Computed values

r2SCAN meta-GGA run on orthorhombic W2Ta2Ba5O13 in Cmcm, no. 63 finished: volume = 14.4 Å³ per atom
DFT (PBEsol) run on orthorhombic CuRu2W in Pmmm, no. 47 finished: volume = 13.5 Å³ per atom
r2SCAN meta-GGA run on monoclinic UCr14Ni8Be8O40 in P2/m, no. 10 finished: volume = 9.7 Å³ per atom
r2SCAN+D3(BJ) run on tetragonal In2Cd3MgCa6 in I4mm, no. 107 finished: volume = 27.7 Å³ per atom
DFT (PBEsol) run on SrCu2O2 in I41/amd finished: volume = 14.4 Å³ per atom
r2SCAN meta-GGA run on cubic Al4La17Si9N33 in F-43m, no. 216 finished: volume = 14.5 Å³ per atom
DFT (PBEsol) run on hexagonal Cu4Ti3SiGe in P-6, no. 174 finished: volume = 13.6 Å³ per atom
r2SCAN meta-GGA run on trigonal LaCa4Sr2 in P3m1, no. 156 finished: volume = 46.1 Å³ per atom
r2SCAN meta-GGA run on cubic Sn2Hg3Cs2 in P-43m, no. 215 finished: volume = 42.2 Å³ per atom
r2SCAN+U+rVV10 run on AgRhO2 in P63/mmc finished: volume = 12.6 Å³ per atom
r2SCAN+rVV10 run on tetragonal GaIn2Se4 in I-42m, no. 121 finished: volume = 28.5 Å³ per atom
PET-OMAD-S (machine-learned potential) run on PbSi3 in P-4m2 finished: volume = 24.2 Å³ per atom
r2SCAN meta-GGA run on hexagonal Zn6Zr2Mg in P6/mmm, no. 191 finished: volume = 16.9 Å³ per atom
r2SCAN meta-GGA run on Sc4InAl in P-6m2 finished: volume = 22.2 Å³ per atom
r2SCAN+rVV10 run on Y4HfZr3Sb4 in C2/m finished: volume = 25.0 Å³ per atom
CHGNet 0.3.0 (machine-learned potential) run on reidite (zirconium(IV) silicate) in I41/a, no. 88, biaxially strained by +1.5% in the (110) plane finished: volume = 10.4 Å³ per atom [experiment: unstrained ZrSiO4 (I41/a): volume = 9.81 Å³/atom (diffraction)]